Simulation summary

Crystal & Symmetry & Method & net spin magnetization [T] & expt. \\
\hline
KGeVSe₃ & P2₁/m & r2SCAN+SOC & 0.16 & - \\
Fe₃CoRh₁₂ & P4/mmm & r2SCAN+SOC & 0.44 & - \\
Co3Pd4 & C2/m & r2SCAN+SOC & 0.92 & - \\
Co₃NiPt₄ & I4/mmm & r2SCAN+SOC & 0.94 & - \\
VFeAl & I4mm & r2SCAN+SOC & 0.22 & - \\
Rb₂NaHgF₆ & I4/mmm & r2SCAN+SOC & 0.07 & - \\
Ni₂Pd₃ & C2/c & r2SCAN+SOC & 0.47 & - \\
NaLiMnCl₆ & P312 & r2SCAN+SOC & 0.17 & - \\
Zr₂FeCo & P4/mmm & r2SCAN+SOC & 0.23 & - \\
CoRh₃Ga₂ & P4/mmm & r2SCAN+SOC & 0.45 & - \\
Ti2Co3Ni3 & Pmmm & r2SCAN+SOC & 0.34 & - \\
CaZn₂MnF₈ & I4̄ & r2SCAN+SOC & 0.40 & - \\
Y₂NiRh₃ & P6₃/mmc & r2SCAN+SOC & 0.10 & - \\
Rh₂Pd₃Pt₂ & C2/m & r2SCAN+SOC & 0.52 & - \\
VNi₄Pt₄ & I4/mmm & r2SCAN+SOC & 0.26 & - \\
FeRhF6 & P-31c & r2SCAN+SOC & 0.61 & - \\
ZrRu2Zn & P4/mmm & r2SCAN+SOC & 0.09 & - \\
Heusler TiMnCo2 & Fm-3m & r2SCAN+SOC & 1.17 & - \\
Ni₂Pd₄Pt₃ & C2/m & r2SCAN+SOC & 0.38 & - \\
Fe₂Ni₉Pd & P4/mmm & r2SCAN+SOC & 1.11 & - \\
BiMnO3 & C2/c & r2SCAN+SOC & 0.75 & saturation moment per atom 0.72 μB (monoclinic perovskite) \\
C₁₂H₁₈MnO₁₄S₂ & P1̄ & r2SCAN+SOC & 0.13 & - \\
YCr₂Fe₁₀ & Immm & r2SCAN+SOC & 1.58 & YCr2Fe10 (ThMn12 type, I4/mmm): saturation moment per atom 1.282 μB (4.2 K) \\
YMg₄Co & Pmma & r2SCAN+SOC & 0.08 & - \\
CeMnNi₄ & F4̄3m & r2SCAN+SOC & 0.71 & saturation moment per atom 0.8233 μB (cubic MgCu4Sn-type, 2 K, magnetization) \\
CrNiAs & Pnma & r2SCAN+SOC & 0.89 & CrNiAs (P-62m): saturation moment per atom 0.3713 μB (powder, 4.2 K, SQUID magnetometry) \\
VFe₂Ni₆ & C2/m & r2SCAN+SOC & 0.92 & - \\
ScNbCoRu & P4mm & r2SCAN+SOC & 0.22 & - \\
BaLa₂CuO₅ & I4cm & r2SCAN+SOC & 0.08 & BaLa2CuO5 (La 422-phase, tetragonal P4/mbm): saturation moment per atom 0.95 μB (per Cu atom) \\
CaFeB & P4/nmm & r2SCAN+SOC & 0.22 & - \\
Cr2Rh6Ir & C2/m & r2SCAN+SOC & 0.27 & - \\
FeCo₅Ni₂ & I4/mmm & r2SCAN+SOC & 1.79 & - \\